First-principles data

cubic lithium antimonide, at a pressure of 1.5 GPa by PBE+D3(BJ) => V/N 15.6 Å³/atom [lab value: Li3Sb (Fm-3m) at ambient pressure: volume = 17.64 Å³/atom (diffraction)]